When LiMnFeO₄ [Imma, #74] is calculated with r2SCAN+U, the mean electron effective mass is 1.20 electron masses.

We ran r2SCAN+rVV10 on PtAuTe4 [C2/m] and found that its mean Bader basin volume (Pt) is 21.1 Å³, its mean Bader basin volume (Au) is 22.7 Å³ and its mean Bader basin volume (Te) is 27.3 Å³.

We ran r²SCAN on Ni6GaSe2 [I4mm] and found that its resistivity times mean free path along worst axis is 41.9 ×10⁻¹⁶ Ω m² and its spin polarisation of current is 12 %.

We ran SevenNet-l3i5 (machine-learned potential) on Hf at the Sn position (HfSn) in La₂Sn₂O₇ [Fd3̄m, #227] (1 out of 8) and found that its substitution energy is -5.6 eV.

When BaSrZn₂F₈ [I4̄, #82] is calculated with r²SCAN, the mean on site force constant (Ba) is 133 N/m, the mean on site force constant (Sr) is 126 N/m, the mean on site force constant (Zn) is 202 N/m and the mean on site force constant (F) is 94 N/m.

When Ce₃Nd₅N₈ [R3̄m, #166] is calculated with r²SCAN, the mean Bader basin volume (Ce) is 17.9 Å³, the mean Bader basin volume (Nd) is 17.8 Å³ and the mean Bader basin volume (N) is 15.7 Å³.

We ran r²SCAN on SrCa [P4/nmm, #129] and found that its mean Bader charge (Sr) is 0.45 e.

When C on P's site in K2LiAlP2 [Ibam] is calculated with DD-RSH-CAM, the transition level above valence band (+1/0) is 0.49 eV, the transition level below conduction band (+1/0) is 2.63 eV, the transition level above valence band (0/-1) is 1.40 eV and the transition level below conduction band (0/-1) is 1.72 eV.

We ran r2SCAN+rVV10 on C₂₀H₁₂Cl₂HgN₂ [P2/c, #13] and found that its hole mass (along b) is 1.2 m_e and its hole mass (at 12° from [10−1]) is 24 m_e.

When I4₁/amd Sn(110) on P3̄m1 CaMg₂As₂(101̄1) is calculated with r2SCAN+rVV10 with HSE06 band edges (remark: this method failed a lab check: a barrier's change between two metals on one substrate), the electron barrier is 1.27 eV and the hole barrier is 0.569 eV.

When InGaS3 [Cmc21] (+1.2% biaxial strain in the (010) plane) is calculated with r2SCAN+rVV10, the calculated band gap is 2.1 eV. Experiment gives unstrained InGaS3 (P61) a band gap of 2.73 eV (imaging spectroscopic ellipsometry).

We ran r²SCAN on SrRh3C [Pm-3m] and found that its states at the Fermi level per eV per atom of its element (Sr 4d) is 0.11, its states at the Fermi level per eV per atom of its element (Rh 4d) is 0.94 and its states at the Fermi level per eV per atom of its element (C 2p) is 0.042.

We ran r2SCAN+rVV10 on InSb₂Te [P4/mmm, #123] and found that its states at Fermi level with spin-orbit coupling is 0.49 per eV per atom.

When Mg₂MnIn₃S₈ [C2/m, #12] (300 K) is calculated with r²SCAN, the median free path (heat carriers) is 86 nm, the median speed (heat carriers) is 2.9 km/s and the median lifetime (heat carriers) is 24 ps.

When Ga₄BNP₄ [Cm, #8] is calculated with MACE-MPA-0 (machine-learned potential), the bulk modulus is 84 GPa.

When Mg2MnTaO6 [P21/m] is calculated with r2SCAN+U, the energy above hull is 103 meV/atom, the density is 6.07 g/cm³ and the formation energy with spin-orbit coupling is -2.792 eV/atom.